{"compound": "Sr₃Ga₃Ge₂SbO₁₄", "space_group": "P321, No. 150", "method": "PBEsol ΔSCF, scaled to measurement", "estimated E_abs (Ce³⁺, lowest 4f→5d) [eV]": 3.46}
{"compound": "lime (calcia)", "method": "r2SCAN+U ΔSCF, scaled to measurement", "estimated E_abs (Ce³⁺, lowest 4f→5d) [eV]": 2.44}